Computed values

Calculations on intermetallic HfZrAg10 (#139) with rev-vdW-DF2 (remark: doubtful: it includes the strain energy of another functional's geometry) yield a ΔH_f of 0.00 eV atom⁻¹.
With HSE06, we obtain for Cs24Cr7VO28 (P1) a ΔH_f of -1.74 eV atom⁻¹.
Calculations on the lithium cadmium aluminum selenide LiCd2AlSe4 (#82) with PET-MAD-S 1.6 (machine-learned potential) yield a ΔH_f of -1.02 eV atom⁻¹.
With r²SCAN, we obtain for the zirconium molybdenum oxide ZrMoO4 (#13) a ΔH_f of -2.78 eV atom⁻¹.
Calculations on intermetallic Ti7Zn (#139) with r²SCAN yield a ΔH_f of -0.02 eV atom⁻¹.
With r²SCAN, we obtain for intermetallic Fe2PdAg (#123) a ΔH_f of 0.04 eV atom⁻¹.
Calculations on the tantalum nickel germanide TaNi12Ge3 (#123) with GGA-PBEsol yield a ΔH_f of -0.35 eV atom⁻¹.
With r²SCAN, we obtain for Rb2CuAuH6 (I4/mmm) a ΔH_f of -0.16 eV atom⁻¹.
With TM, we obtain for MnNi2Al (Fm-3m) a ΔH_f of -0.41 eV atom⁻¹. In experiments on MnNi2Al (alloy, Pm-3m), the formation enthalpy is -128 kJ/mol (high-temperature direct reaction calorimetry).
With r²SCAN, we obtain for intermetallic SrAu2Ga2 (#129) a ΔH_f of -0.65 eV atom⁻¹.
With RPA@r²SCAN, we obtain for intermetallic AgAu2CuIn2 (#156) a ΔH_f of -0.05 eV atom⁻¹.
With GGA-PBEsol, we obtain for La2RhPt3Sn4 (P-4m2) a ΔH_f of -0.88 eV atom⁻¹.
With r²SCAN+rVV10, we obtain for Ga2Te5 (digallium pentatelluride) (#87) a ΔH_f of -0.29 eV atom⁻¹.
Calculations on CsTl4InAl4Ge5O20 (P-4) with HSE06 yield a ΔH_f of -1.98 eV atom⁻¹.
Calculations on the calcium tungsten indium arsenide Ca3WInAs5 (#1) with r²SCAN yield a ΔH_f of -0.62 eV atom⁻¹.
Calculations on CrMnFe (P-3m1) with r²SCAN yield a ΔH_f of 0.10 eV atom⁻¹.
With PET-OMat-S (machine-learned potential), we obtain for Bi3Se2S2 (#12) a ΔH_f of -0.27 eV atom⁻¹.
With r²SCAN, we obtain for the strontium nickel silicide Sr2NiSi (#38) a ΔH_f of -0.33 eV atom⁻¹.
Calculations on Ca8AsP5 (#82) with r²SCAN yield a ΔH_f of -1.28 eV atom⁻¹.
With r²SCAN+U, we obtain for Na2CeCo3F12 (R-3m) a ΔH_f of -2.81 eV atom⁻¹.
With MACE-MPA-0 (machine-learned potential), we obtain for intermetallic MgLa2Zn (#225) a ΔH_f of -0.19 eV atom⁻¹.
Calculations on Y5PSe4 (I4/mmm) with r²SCAN yield a ΔH_f of -2.02 eV atom⁻¹.
Calculations on SrCaMnP2O8 (#2) with r²SCAN+U yield a ΔH_f of -2.96 eV atom⁻¹.
Calculations on Sc2MgSe2Te2 (#1) with LDA yield a ΔH_f of -1.10 eV atom⁻¹.